Electron affinity
- neon: no stable anion
- chlorine: 3.61 eV
- cesium: 0.47 eV
- niobium: 0.92 eV